DFT results

F₇TiY (#14) / DFT (r2SCAN) / conduction-band effective mass 22.00 m_e
IrIn3 (Pnma), (010) surface, 12.5 Å film / DFT (PBEsol) / calculated electronic band gap 0.00 eV [experiment: bulk IrIn3 (P42/mnm): band gap = 0 eV (metallic, no gap)]
Al(001) on TiSi2(111) (C54 structure) / r2SCAN+rVV10 / ideal work of separation (W_sep) 2.06 J/m^2 / work of adhesion (lesser of the work of separation and twice the metal surface energy) 2.06 J/m^2 / wetting angle θ 44 degrees / interfacial spacing d 1.07 Å
Ba₂F₆Mg (#139) / DFT (r2SCAN) / cell volume per atom 14.8 A^3/atom
PdIn (Cmcm) / DFT (r2SCAN) / σ_abs/V for a small spherical nanoparticle in water at λ = 400–700 nm 30 μm²/μm³ / σ_abs/V for a small spherical nanoparticle in water at λ = 700–1350 nm 3.0 μm²/μm³
BaSnV2O8 (P-3) / DFT (r2SCAN) / average self-force constant of Ba 62 N/m / average self-force constant of Sn 429 N/m / average self-force constant of V 823 N/m / average self-force constant of O 254 N/m
Cu₃Mn₂O₈ (#2) / r2SCAN+U / pressure coefficient of the band gap dE_g/dP -20.3 meV/GPa / calculated change in band gap per unit volumetric strain 1.27 eV / calculated derivative of the smallest direct gap with respect to ln V 1.22 eV / normalized volume derivative of the magnetic moment, (V/M)(dM/dV) -0.07 / hydrostatic bulk modulus 62.3 GPa
Ca₂GeIr₂ (#15) / DFT (r2SCAN) / partial DOS of Ca 3d states at EF per eV and Ca atom 0.091 / partial DOS of Ir 5d states at EF per eV and Ir atom 0.17 / partial DOS of Ge 4s states at EF per eV and Ge atom 0.016 / partial DOS of Ge 4p states at EF per eV and Ge atom 0.18
Au₂Mg₃RhY₃ (#189) / DFT (r2SCAN) / shear modulus 19.9 GPa / Young's modulus E 55.0 GPa / Poisson's ratio 0.38 / ρ 6.99 g/cc / hydrostatic bulk modulus 78.0 GPa / universal elastic anisotropy (AU) 0.66
Ba₄InIrO₈ (#65) / r2SCAN shifted to the HSE06 gap / calculated absorption onset relative to the band gap 0.11 eV / photon energy at which the direct absorption coefficient reaches 10 μm⁻¹ 2.52 eV / absorption coefficient at 589 nm from direct transitions 1.4 per μm / ideal solar conversion efficiency of a 0.5 micron thick PV cell without phonon-assisted absorption 11.0 %
ordered Sn₀.₂₅Ge₀.₂₅Si₀.₅ (#122) / DFT (r2SCAN) / ε(0) 14.3
Au₃Pd₄Y (#51) / DFT (r2SCAN) / CIE L* 78 / CIELAB red-green coordinate a* 1 / b* coordinate in CIELAB colour space 4 / CIELAB chroma 4
Cu₄Zn₂Zr₃ (#164) / DFT (r2SCAN) / ρλ product along the least favorable axis 21.8 ×10⁻¹⁶ Ω m²
InMo₃Re₃Te₈ (#146) / r2SCAN+rVV10 / cell volume per atom 25.0 A^3/atom
Ge₂Y (#139) / OFR2 / formation energy -0.43 eV atom⁻¹
Cl₄MgRa (#88) / hybrid DFT (HSE06) / calculated electronic band gap 6.51 eV